DFT results

Within HSE06, baddeleyite-type niobium oxynitride is found to have a theoretical lowest direct bandgap of 2.86 eV. In experiments on NbON (P21/c), the band gap is 2.1 eV (film). Within HSE06, TlCuZrSe₃ (space group No. 63) is found to have a theoretical lowest direct bandgap of 1.09 eV. Within HSE06, KCu₂NbS₄ (space group No. 40) is found to have a theoretical lowest direct bandgap of 2.76 eV. r-boron monosulfide (space group No. 166) was studied in HSE06, where its theoretical lowest direct bandgap equals 4.27 eV.